We ran PBEsol+DMFT on NbPt₂Se₄Te₂ (C2/m) (in the VPt₂Se₄Te₂ lattice) and found that its linear specific heat coefficient γ is 30.861 mJ/(mol K²).

When Ba₂Mn₂Sb₂O (P6₃/mmc) is calculated with r2SCAN+rVV10, the vibrational contribution to the entropy at 50 K is 37.1 J/(mol K), the vibrational contribution to the entropy at 100 K is 103.6 J/(mol K), the vibrational contribution to the entropy at 200 K is 200.2 J/(mol K), the vibrational contribution to the entropy at 298 K is 263.9 J/(mol K), the vibrational contribution to the entropy at 600 K is 382.2 J/(mol K) and the vibrational contribution to the entropy at 1000 K is 470.4 J/(mol K).

In experiments on ZnWO4 (P2/c), the heat capacity is 109.9 J/(mol K) (301 K, adiabatic calorimetry). We ran a learned potential, quasi-harmonic to first order, at constant pressure, without any electrons' part, on a structure that the potential relaxed and DFT didn't on wolframite-type ZnWO₄ and found that its constant-pressure heat capacity at room temperature from a machine-learning potential is 112.2 J/(mol K).

When Ni₂Sb₃As (Pm) is calculated with DFT (r2SCAN), the hull distance is 21 meV atom⁻¹, the atomization energy per atom is 3.50 eV per atom, the electronic DOS g(EF) is 0.40 per eV per atom, the band value of the electronic specific heat coefficient is 5.58 mJ/(mol K²), the mass per unit volume is 7.76 g/cc and the E_form (SOC) is -0.191 eV per atom.

When Hf₂TiNiPd₃As₄ (Pm) is calculated with DFT (r2SCAN), the hull distance is 23 meV atom⁻¹, the atomization energy per atom is 4.96 eV per atom, the electronic DOS g(EF) is 0.14 per eV per atom, the band value of the electronic specific heat coefficient is 3.5 mJ/(mol K²), the mass per unit volume is 9.57 g/cc and the E_form (SOC) is -0.793 eV per atom.

We ran DFT (r2SCAN) on SrPdAgIn (R3m) and found that its hull distance is 53 meV atom⁻¹, its atomization energy per atom is 3.29 eV per atom, its electronic DOS g(EF) is 0.46 per eV per atom, its band value of the electronic specific heat coefficient is 4.32 mJ/(mol K²) and its mass per unit volume is 6.87 g/cc.

We ran PET-OMAD-S (machine-learned potential) on calcium magnesium oxide (Ca₆Mg₂O) (Fm3̄m) and found that its lowest ω_opt(Γ) (< 0 if imaginary) is 53.10 cm⁻¹, its mean linear thermal expansivity at room temperature is 20.91 10⁻⁶/K, its Grüneisen constant γ at room temperature is 1.265, its isobaric heat capacity Cp at room temperature is 218.61 J/(mol K) and its entropy at 298.15 K is 312.21 J/(mol K).

When the Nb-Ru compound Nb₃Ru (Fm3̄m) is calculated with DFT (r2SCAN), the lowest ω_opt(Γ) (< 0 if imaginary) is 196.0 cm⁻¹, the mean linear thermal expansivity at room temperature is 6.241 10⁻⁶/K, the Grüneisen constant γ at room temperature is 1.717, the isobaric heat capacity Cp at room temperature is 95.80 J/(mol K) and the entropy at 298.15 K is 120.32 J/(mol K).

We ran r2SCAN+rVV10 on zirconium hafnium niobium oxide glass (Hf/(Zr+Hf+Nb) = 0.33, Nb/(Zr+Hf+Nb) = 0.1) (remark: a learned potential made the glass) and found that its vibrational entropy at 300 K is 2.32 k_B per atom and its phonon zero-point energy is 68.5 meV atom⁻¹.

When Cs₂GeCl₆ (Fm3̄m) is calculated with r2SCAN+rVV10, the CV at 50 K is 87.3 J/(mol K), the CV at 100 K is 151.2 J/(mol K), the CV at 200 K is 198.9 J/(mol K), the CV at 298 K is 211.5 J/(mol K), the CV at 600 K is 221.4 J/(mol K) and the CV at 1000 K is 223.2 J/(mol K).

We ran PBEsol+DMFT on RhSn2 (I4/mcm) (+2% biaxial strain in the (001) plane, other dimensions held) and found that its linear specific heat coefficient γ is 2.904 mJ/(mol K²).

We ran DFT (r2SCAN) on ScPtP (P21/m) and found that its hull distance is 8 meV atom⁻¹, its atomization energy per atom is 5.71 eV per atom, its electronic DOS g(EF) is 0.19 per eV per atom, its band value of the electronic specific heat coefficient is 1.35 mJ/(mol K²), its mass per unit volume is 9.53 g/cc and its E_form (SOC) is -1.329 eV per atom.

We ran DFT (r2SCAN) on the La-Ag-In compound LaAg₂In₂ (I4/mmm) and found that its hull distance is 36 meV atom⁻¹, its atomization energy per atom is 3.27 eV per atom, its electronic DOS g(EF) is 0.53 per eV per atom, its band value of the electronic specific heat coefficient is 6.20 mJ/(mol K²) and its mass per unit volume is 7.94 g/cc.

We ran DFT (r2SCAN) on La2Ir3ZnAl4 (P-4m2) and found that its hull distance is 69 meV atom⁻¹, its atomization energy per atom is 5.30 eV per atom, its electronic DOS g(EF) is 0.71 per eV per atom, its band value of the electronic specific heat coefficient is 16.8 mJ/(mol K²), its mass per unit volume is 8.93 g/cc and its E_form (SOC) is -0.791 eV per atom.

When titanium silver carbide (Ti₂AgC) (P3̄m1) is calculated with r2SCAN, harmonic, at constant volume, the isochoric heat capacity at 298 K from r2SCAN harmonic lattice dynamics is 81.2 J/(mol K).

When the Sc-Hf-Ru compound ScHfRu (Amm2) is calculated with DFT (r2SCAN), the hull distance is 87 meV atom⁻¹, the atomization energy per atom is 6.05 eV per atom, the electronic DOS g(EF) is 0.61 per eV per atom, the band value of the electronic specific heat coefficient is 4.35 mJ/(mol K²), the mass per unit volume is 9.57 g/cc and the E_form (SOC) is -0.494 eV per atom.

When manganese chromium sulfide (Mn₄CrS₈) (R3̄m) is calculated with DFT (r2SCAN), the hull distance is 48 meV atom⁻¹, the atomization energy per atom is 3.95 eV per atom, the electronic DOS g(EF) is 0.31 per eV per atom, the band value of the electronic specific heat coefficient is 9.5 mJ/(mol K²) and the mass per unit volume is 3.67 g/cc.

We ran DFT (r2SCAN) on Ta2FeAl3 (P63/mmc) and found that its hull distance is 0.0 meV atom⁻¹, its atomization energy per atom is 5.60 eV per atom, its electronic DOS g(EF) is 0.36 per eV per atom, its band value of the electronic specific heat coefficient is 5.10 mJ/(mol K²), its mass per unit volume is 9.29 g/cc and its E_form (SOC) is -0.373 eV per atom.

When ZnInGaSe₂S₂ (C2) is calculated with DFT (r2SCAN), the vibrational contribution to the entropy at 50 K is 31.5 J/(mol K), the vibrational contribution to the entropy at 100 K is 85.4 J/(mol K), the vibrational contribution to the entropy at 200 K is 174.3 J/(mol K), the vibrational contribution to the entropy at 298 K is 236.6 J/(mol K), the vibrational contribution to the entropy at 600 K is 353.5 J/(mol K) and the vibrational contribution to the entropy at 1000 K is 441.7 J/(mol K).

When the Pd-Mn compound PdMn₇ (Fm3̄m) (-2% isotropic strain within the (001) plane) is calculated with PBEsol+DMFT, the linear specific heat coefficient γ is 73.856 mJ/(mol K²).

When HfTi2Pt4Sb4 (I-42m) is calculated with DFT (r2SCAN), the CV at 50 K is 89 J/(mol K), the CV at 100 K is 185 J/(mol K), the CV at 200 K is 245 J/(mol K), the CV at 298 K is 261 J/(mol K), the CV at 600 K is 271 J/(mol K) and the CV at 1000 K is 273 J/(mol K).

We ran DFT (r2SCAN) on yttrium nickel germanide (Y₂Ni₅Ge₃) (Cmc2₁) and found that its hull distance is 48 meV atom⁻¹, its atomization energy per atom is 4.90 eV per atom, its electronic DOS g(EF) is 0.71 per eV per atom, its band value of the electronic specific heat coefficient is 16.6 mJ/(mol K²) and its mass per unit volume is 7.49 g/cc.

When cobalt chromium oxide (CoCrO₄) (Cmcm) is calculated with r2SCAN+U, the CV at 50 K is 14.4 J/(mol K), the CV at 100 K is 45.6 J/(mol K), the CV at 200 K is 87.0 J/(mol K), the CV at 298 K is 108.6 J/(mol K), the CV at 600 K is 135.0 J/(mol K) and the CV at 1000 K is 144.0 J/(mol K).

We ran DFT (r2SCAN) on calcium cobalt silicide (CaCo₃Si₂) (Imma) and found that its hull distance is 52 meV atom⁻¹, its atomization energy per atom is 4.67 eV per atom, its electronic DOS g(EF) is 0.42 per eV per atom, its band value of the electronic specific heat coefficient is 5.88 mJ/(mol K²) and its mass per unit volume is 5.57 g/cc.

When gallium zinc oxide glass (Zn/(Ga+Zn) = 0.38) is calculated with r2SCAN+rVV10 (remark: a learned potential made the glass), the vibrational entropy at 300 K is 2.51 k_B per atom and the phonon zero-point energy is 66.7 meV atom⁻¹.

We ran r2SCAN+U on nickel oxide (Ni₆O₇) (P1̄) and found that its vibrational contribution to the entropy at 50 K is 6 J/(mol K), its vibrational contribution to the entropy at 100 K is 40 J/(mol K), its vibrational contribution to the entropy at 200 K is 138 J/(mol K), its vibrational contribution to the entropy at 298 K is 229 J/(mol K), its vibrational contribution to the entropy at 600 K is 426 J/(mol K) and its vibrational contribution to the entropy at 1000 K is 585 J/(mol K).

When CN (Pnnm) is calculated with DFT (r2SCAN), the CV at 50 K is 0.2 J/(mol K), the CV at 100 K is 1.2 J/(mol K), the CV at 200 K is 7.8 J/(mol K), the CV at 298 K is 16.0 J/(mol K), the CV at 600 K is 34.2 J/(mol K) and the CV at 1000 K is 43.0 J/(mol K).

We ran DFT (r2SCAN) on La2BiNF (I-4m2) and found that its hull distance is 42 meV atom⁻¹, its atomization energy per atom is 5.36 eV per atom, its electronic DOS g(EF) is 0.17 per eV per atom, its band value of the electronic specific heat coefficient is 2.00 mJ/(mol K²), its mass per unit volume is 7.19 g/cc and its E_form (SOC) is -2.210 eV per atom.

We ran DFT (r2SCAN) on the Sr-Y-Ru compound SrY₃Ru (P6₃/mmc) and found that its hull distance is 42 meV atom⁻¹, its atomization energy per atom is 4.28 eV per atom, its electronic DOS g(EF) is 0.63 per eV per atom, its band value of the electronic specific heat coefficient is 7.40 mJ/(mol K²) and its mass per unit volume is 4.61 g/cc.

We ran DFT (r2SCAN) on lutetium rhodium germanide (Lu₅Rh₄Ge₁₀) (P4/mbm) and found that its hull distance is 0.0 meV atom⁻¹, its atomization energy per atom is 5.11 eV per atom, its electronic DOS g(EF) is 0.34 per eV per atom, its band value of the electronic specific heat coefficient is 15.4 mJ/(mol K²) and its mass per unit volume is 9.57 g/cc.

We ran harmonic phonons in HSE06 (as a correction to r2SCAN's, with PBEsol+U's Born charges) on neodymium iron oxide (Nd₃FeO₆) (Cmc2₁) and found that its phonon entropy at 298 K calculated with the HSE06 hybrid functional is 222 J/(mol K), its heat capacity at 298 K in the harmonic approximation (HSE06) is 203 J/(mol K), its first phononic band gap edge ratio ω_top/ω_bottom from HSE06 (1 when there is no gap) is 1.04, its maximum HSE06 phonon frequency at Γ (no NAC) is 662 cm⁻¹, its wavenumber of the largest imaginary mode at the HSE06 level (written as negative, 0 if absent) is 0 cm⁻¹ and its lowest ω_opt(Γ) from HSE06 (< 0 if imaginary) is 73 cm⁻¹.

We ran DFT (r2SCAN) on the La-Zn compound La₂Zn (Pnma) and found that its hull distance is 0.0 meV atom⁻¹, its atomization energy per atom is 3.35 eV per atom, its electronic DOS g(EF) is 0.65 per eV per atom, its band value of the electronic specific heat coefficient is 4.56 mJ/(mol K²) and its mass per unit volume is 6.44 g/cc.